DFT results

We ran r²SCAN+U+rVV10 on InMnLiI$_4$ in P2$_1$/m, monoclinic and found that its formation energy relative to the convex hull is 69 meV/atom, its crystal density is 4.46 g cm⁻³ and its energy of formation including the spin-orbit interaction is -0.816 eV/atom. We ran DFT-r2SCAN on Y$_3$TbO$_6$(111) surface in Ia$\bar{3}$, cubic (remark: 4f levels left out) and found that its surface ionization energy is 5.65 eV. We ran DFT-HSE06 on InLi$_5$O$_4$ in P2/m, monoclinic and found that its calculated band gap is 4.99 eV. We ran DFT-HSE06 on Hf$_2$CdSrN$_4$ in R$\bar{3}$m, rhombohedral and found that its calculated minimum direct band gap is 2.70 eV. We ran r²SCAN+rVV10 on amorphous Sn$_{22.2}$Zn$_{10.5}$Mg$_{6.2}$O$_{61.1}$ (remark: a learned potential made the glass; this method failed its lab check; its conductivities tend to be low) and found that its thermal conductivity (Allen-Feldman, 100 K) is 0.433 W/m-K, its thermal conductivity (Allen-Feldman, 150 K) is 0.582 W/m-K, its thermal conductivity (Allen-Feldman, 200 K) is 0.686 W/m-K, its thermal conductivity (Allen-Feldman, 250 K) is 0.759 W/m-K, its thermal conductivity (Allen-Feldman, 400 K) is 0.873 W/m-K and its thermal conductivity (Allen-Feldman, 500 K) is 0.907 W/m-K. We ran vdW-DF3-opt1 on Bi$_2$SiO$_5$ in Cmc2$_1$, orthorhombic and found that its calculated band gap is 2.75 eV. When Zr$_2$Cu$_4$Se$_3$S$_3$ in Cm, monoclinic is calculated with PBEsol0+SOC, the calculated minimum vertical band gap is 2.023 eV. We ran DFT-r2SCAN on Ti$_4$Sc$_4$N$_7$ in R3m, rhombohedral and found that its net magnetic moment μ is 0.00 μB/atom. We ran DFT-r2SCAN on CaYIr6B4 in Pmmm and found that its first-neighbor distance r(Ir–B) is 2.17 angstrom, its minimum Ca–Ca interatomic distance is 2.94 angstrom and its minimum Y–Y interatomic distance is 2.94 angstrom. When Y$_8$Ge$_3$SeS$_4$ in R$\bar{3}$m, rhombohedral is calculated with DFT-r2SCAN, the Y 4d partial density of states at the Fermi level per eV per Y atom is 0.34, the Ge 4s partial density of states at the Fermi level per eV per Ge atom is 0.001, the Ge 4p partial density of states at the Fermi level per eV per Ge atom is 0.11, the Se 4p partial density of states at the Fermi level per eV per Se atom is 0.048 and the S 3p partial density of states at the Fermi level per eV per S atom is 0.046. We ran r²SCAN+rVV10 on C$_{18}$H$_{16}$N$_4$O in C2/c, monoclinic and found that its electron mass 5° off the c-axis is 8.1 mₑ and its m$_n$* at 5° to the bc-plane normal is 38 mₑ. We ran r²SCAN+U on garnet-type Fe$_2$Ca$_3$Ge$_3$O$_{12}$ and found that its elastic shear modulus is 76.2 GPa, its Young's modulus E is 194 GPa, its Poisson's ratio ν is 0.27, its crystal density is 4.54 g cm⁻³, its bulk modulus under hydrostatic loading is 141 GPa and its A$_U$ is 0.01. We ran rev-vdW-DF2 on PbSnSeTe in Pmc2$_1$, orthorhombic and found that its ΔE$_f$ is -0.42 eV/atom. When RhAuZn2 in P4/mmm is calculated with DFT-r2SCAN, the rhodium electric field gradient (V$_{zz}$) is 2.00 ×10²¹ V/m², the asymmetry parameter of the electric field gradient at Rh is 0.00, the zinc electric field gradient (V$_{zz}$) is 3.60 ×10²¹ V/m², the asymmetry parameter of the electric field gradient at Zn is 0.04, the absolute value of eQV_zz/h at the zinc nucleus is 10.6 MHz and the highest-frequency Zn NQR line is 3.18 MHz. When Zn$_2$LaBaSi$_2$ in P$\bar{3}$m1, trigonal is calculated with DFT-HSE06, the lowest zone-center optical phonon frequency (negative if imaginary) is 72.73 cm^-1. When YLaS$_2$ in R$\bar{3}$m, rhombohedral is calculated with DFT-r2SCAN, the lowest zone-center optical phonon frequency (negative if imaginary) is 94.38 cm^-1, the phonon resistivity ρ$_{ph}$ perpendicular to c at T = 300 K is 21.18 μΩ·cm, the ρ$_{ph}$(300 K) along c is 20.63 μΩ·cm, the electron-phonon coupling constant λ is 0.464 and the 300 K electron mean free path is 6.225 nm. When Mo$_3$AlSr$_6$O$_{14}$ in C2, monoclinic is calculated with r²SCAN+U, the incompressibility is 147 GPa. When Mn7PtN2 in P4/mmm is calculated with DFT-r2SCAN, the nitrogen electric field gradient (V$_{zz}$) is -1.02 ×10²¹ V/m², the asymmetry parameter of the electric field gradient at N is 0.00, the absolute value of eQV_zz/h at the nitrogen nucleus is 0.504 MHz and the highest-frequency N NQR line is 0.378 MHz. We ran DFT-HSE06 on p-type carriers in HoKRb$_2$F$_6$ in Fm$\bar{3}$m, cubic (remark: The holes are so heavy that they may hop rather than move in bands, which the calculation assumes) and found that its 600 K Seebeck coefficient when doped to 1e+18 carriers per cubic centimeter is 939 uV/K, its 600 K Seebeck coefficient when doped to 1e+19 carriers per cubic centimeter is 740 uV/K, its 600 K Seebeck coefficient when doped to 1e+20 carriers per cubic centimeter is 542 uV/K and its 600 K Seebeck coefficient when doped to 1e+21 carriers per cubic centimeter is 343 uV/K. When ZrSSe in P3m1, trigonal (at a pressure of 1.5 GPa) is calculated with r²SCAN+rVV10, the calculated band gap is 0.75 eV. When ZrSSe (alloy, P-3m1) at ambient pressure is measured, the band gap is 1.32 eV (optical absorption). When Ti2Ni3Cu2 in C2/m is calculated with DFT-r2SCAN, the optical absorption per unit volume of a small spherical particle in water between 400 and 700 nm is 9.5 μm²/μm³ and the optical absorption per unit volume of a small spherical particle in water between 700 and 1350 nm is 3.5 μm²/μm³. When Zn$_2$LiNa$_3$Si$_2$S$_8$ in P$\bar{4}$, tetragonal is calculated with DFT-r2SCAN, the in-plane strain for the best match to the InP(001) substrate without symmetry breaking is 2.8 %, the misfit strain for the best simple symmetry-preserving match to InP(001) is 2.8 % and the epitaxial strain on InP(001) (best simple match) is 2.8 %. When an indium/silicon(110) stack is calculated with DFT-r2SCAN, the interface energy E$_{int}$ is 0.60 J/m². We ran DFT-r2SCAN on Au$_4$AgCu in C2/m, monoclinic and found that its maximum ρλ over the transport axes is 10.9 ×10⁻¹⁶ Ω m². When a hydrogen–vacancy defect pair (H$_{\mathrm{i}}$–V$_{\mathrm{Zn}}$) in zinc-blende ZnTe is calculated with DFT-HSE06, the net spin magnetic moment m$_s$ at defect charge 0 is 1 Bohr magnetons and the net spin magnetic moment m$_s$ at defect charge -1 is 0 Bohr magnetons. When HgPb$_2$O$_2$Cl$_2$ in C2/m, monoclinic ((010)-plane biaxial strain: +2.4%) is calculated with TASK, the lowest photon energy hν with α ≥ 10 μm⁻¹ is 4.290 eV, the reflectance at 589 nm is 12.34 %, the index of refraction at 589 nm is 2.083, the extinction coefficient k at 589 nm is 0.000, the index of refraction at 193 nm is 2.350 and the extinction coefficient k at 193 nm is 1.036. When BiAu$_5$Mg$_4$ in P4/mmm, tetragonal is calculated with DFT-r2SCAN, the maximum ρλ over the transport axes is 18.9 ×10⁻¹⁶ Ω m². When Rb3Ag2CeCl9 in P-3m1 is calculated with r²SCAN+rVV10, the ab-plane hole mass is 4.4 mₑ and the hole mass parallel to the c-axis is 8.8 mₑ. When PdPt2Bi2 in R-3m is calculated with DFT (LDA), the atomic volume is 20.6 Å3/atom. When SnGeO4 in I41md is calculated with DFT-r2SCAN, the average high-frequency dielectric constant is 4.135 and the long-wavelength index of refraction (isotropic average) is 2.033. We ran r²SCAN with HSE06 band edges on a lithium-on-magnesium substitution (Li$_{\mathrm{Mg}}$) in dolomite CaMgC$_2$O$_6$ in R$\bar{3}$, rhombohedral (remark: further charges may be stable) and found that its E$_{ZPL}$ (electron capture, initial charge 0) is 5.33 eV, its lattice reorganization energy λ (e⁻ capture, initial q = 0) is 1.36 eV, its average vibrational quantum for electron capture by a centre of charge 0 is 93 meV, its HR factor S, lower limit (e⁻ capture, charge state 0) is 14.7, its classical barrier height E$_b$ for radiationless electron capture at defect charge 0 is 2.89 eV and its PL peak position for radiative electron capture by the 0 charge state is 3.97 eV. We ran r²SCAN + SOC on negative charge carriers (e⁻) in stannite SnHgCu$_2$Se$_4$ in I$\bar{4}$2m, tetragonal (remark: The undoped crystal's own electrons and holes change the coefficient by 10 μV/K or more up to 10¹⁸ per cm³ at 300 K, up to 10¹⁹ at 600 K and up to 10²⁰ at 900 K, and the second set's often at heavier doping and lower temperature too. Those values hang on the gap, and on giving electrons and holes the same relaxation time. r2SCAN can close a real gap) and found that its 300 K Seebeck coefficient when doped to 1e+18 carriers per cubic centimeter is -71 uV/K, its 300 K Seebeck coefficient when doped to 1e+19 carriers per cubic centimeter is -93 uV/K and its 300 K Seebeck coefficient when doped to 1e+20 carriers per cubic centimeter is -56 uV/K.